First-principles data

r²SCAN+U ΔSCF, scaled to measurement gives BaI3Tl in Pnma a predicted lowest Ce³⁺ 4f → 5d excitation energy of 3.27 eV. PBEsol ΔSCF, scaled to measurement predicts that BaSrSiO4 in Pnma has a predicted lowest Ce³⁺ 4f → 5d excitation energy of 3.48 eV.